We ran PBEsol on Nb2S5 (Fdd2) and found that its lowest zone-center optical phonon frequency (negative if imaginary) is -45.91 cm⁻¹.
When silver(I) arsenate (P-43n) is calculated with PBEsol, the atomic volume is 14 Å^3/atom. Measurements on Ag3AsO4 (P-43n) find a volume of 14.31 Å³/atom (diffraction).
We ran r2SCAN on Zr4MnRu3 (P4/mmm) and found that its mean atoms-in-molecules (AIM) basin volume for Zr is 14.0 Å3, its mean atoms-in-molecules (AIM) basin volume for Mn is 19.3 Å3 and its mean atoms-in-molecules (AIM) basin volume for Ru is 21.8 Å3.
We ran r2SCAN on germanium substituting for oxygen (Ge_O) in B1 quicklime (3.7% Ge) and found that its M_tot per cell is 2 μ_B and its max. atomic spin moment ms is 0.850 μ_B.
When a tellurium-on-calcium antisite (Te_Ca) in CaTe2O5 (P21/c) is calculated with r2SCAN with HSE06 band edges (remark: further charges may be stable), the zero-phonon line for hole capture in charge state 0 is 2.57 eV, the relaxation energy E_rel (hole capture, initial charge 0) is 1.09 eV, the average phonon energy ⟨ħω⟩ for hole trapping at a defect of charge 0 is 43 meV, the classical barrier ΔEb for non-radiative hole capture in the 0 charge state is 0.50 eV, the peak emission energy Eem for hole capture at charge 0 (if radiative) is 1.48 eV and the full width at half maximum of the emission band at room temperature for hole capture at charge 0 is 0.62 eV.
We ran r2SCAN+U on NaNpO2(AsO4) (P-1) and found that its μ_0M_s is 0.082 T.
When aluminum substituting for magnesium (Al_Mg) in CuMgVO4 (Cmcm) is calculated with DD-RSH-CAM (remark: further charges may be stable), the ε(+1/0) − Ev is 1.67 eV and the Ec − ε(+1/0) is 2.41 eV.
We ran r2SCAN+rVV10 with HSE06 band edges on Pm-3m ScPt(110) on P212121 As2O5(101) (remark: this method failed a lab check: a barrier's change between two metals on one substrate) and found that its n-type Schottky barrier is 0.19 eV and its p-type Schottky barrier is 3.60 eV.
We ran r2SCAN with HSE06 band edges on hydrogen in an interstitial position (H_i) in bismuth(III) phosphate (P21/m) and found that its ε(+1/−1) − Ev is 3.74 eV and its Ec − ε(+1/−1) is 1.55 eV.
We ran HSE06 on Mg on B's site next to a vacancy of N in BN (F-43m) and found that its ε(+2/+1) − Ev is 0.64 eV, its Ec − ε(+2/+1) is 5.16 eV, its ε(+1/0) − Ev is 1.06 eV, its Ec − ε(+1/0) is 4.73 eV, its ε(0/−1) − Ev is 4.60 eV and its Ec − ε(0/−1) is 1.19 eV.
When KSrSmBr6 (P-31c) is calculated with r2SCAN+rVV10, the electric field gradient (EFG) Vzz at potassium nuclei is 0.35 ×10²¹ V/m², the EFG asymmetry parameter η at the K site is 0.00, the size of the K NMR quadrupolar coupling CQ is 0.512 MHz, the highest NQR transition frequency for K is 0.256 MHz, the electric field gradient (EFG) Vzz at strontium nuclei is 1.40 ×10²¹ V/m² and the EFG asymmetry parameter η at the Sr site is 0.00.
We ran r2SCAN on Mg3TiZn8 (P3m1) (remark: metallic, and in good metals electrons carry most of the heat) and found that its Pugh's ratio B/G is 1.63, its speed of longitudinal sound waves is 5.16 km s⁻¹, its shear-wave speed cs is 3.00 km s⁻¹, its vm is 3.32 km s⁻¹, its Debye temperature is 395 K and its minimum lattice thermal conductivity κ_min is 0.99 W/mK.
When Ag3IO6 (C2/m) is calculated with r2SCAN, the effective mass of holes in the b direction is 1.6 m₀, the m*h (21° off [101]) is 2.3 m₀ and the m*h (21° off [10−1]) is 6.2 m₀.
We ran PBEsol on Hf5Ir3B (P63/mcm) and found that its shear modulus is 38 GPa and its Young's modulus of elasticity is 108 GPa.
We ran MS-B86bl on VRuF6 (R-3) (remark: doubtful: it includes the strain energy of another functional's geometry) and found that its heat of formation is -2.1 eV/atom.
We ran r2SCAN + spin-orbit coupling on LaB2C2 (P4/mbm) (remark: The undoped crystal's own electrons and holes change the coefficient by 10 μV/K or more up to 10²¹ per cm³ at 300 K, up to 10²¹ at 600 K and up to 10²¹ at 900 K, and the second set's often at heavier doping and lower temperature too. Those values, of which some even have their sign reversed, hang on the overlap, and on giving electrons and holes the same relaxation time. r2SCAN can close a real gap) and found that its thermopower S (undoped, T = 300 K) is -4 μV/K, its thermopower S (undoped, T = 600 K) is -8 μV/K and its thermopower S (undoped, T = 900 K) is -11 μV/K.
We ran PBEsol on HgZnSe2 (P-4m2) and found that its lowest zone-center optical phonon frequency (negative if imaginary) is 34.01 cm⁻¹, its average lattice thermal conductivity at room temperature is 2.476 W/mK, its phonon thermal conductivity perpendicular to the c-axis at room temperature is 2.774 W/mK, its κL,c(300 K) is 1.880 W/mK and its isotopically pure lattice thermal conductivity κ_pure at room temperature, averaged over x, y and z is 2.498 W/mK.
We ran r2SCAN+rVV10 on Bi2MgTe4 (R-3m) and found that its maximum phonon frequency is 237 cm⁻¹, its maximum longitudinal phonon frequency at the Gamma point is 237 cm⁻¹, its average phonon frequency is 97 cm⁻¹, its Debye temperature θD from the average phonon frequency is 186 K, its largest phonon band gap is 8 cm⁻¹ and its energy of zero-point lattice vibrations is 18.0 meV/atom.
We ran r2SCAN on Ca2Ga2S5 (Pbca) and found that its heat of formation is -1.5 eV/atom.
When K2PO3F (Pnma) is calculated with r2SCAN, the heat capacity per unit mass at constant volume and 298 K is 0.749 kJ/(kg K).
We ran WC on L12 VPd3 (+1.5% uniaxial strain along [111]) (remark: not the ground state; doubtful) and found that its net magnetization is 0.3 μB per atom.
When Cs3CuBr5 (Ibam) is calculated with r2SCAN+rVV10, the hull distance is 22 meV/atom, the cohesive energy Ec is 3.06 eV/atom and the calculated density is 4.22 g/cm³.
When Hf7SnO16 (P2) is calculated with r2SCAN, the net magnetization is 0.0 μB per atom.
We ran r2SCAN with HSE06 band edges on oxygen substituting for fluorine (O_F) in lithium hexafluoroantimonate(V) (R-3) and found that its full width at half maximum of the emission band at room temperature for hole capture at charge -1 is 0.84 eV.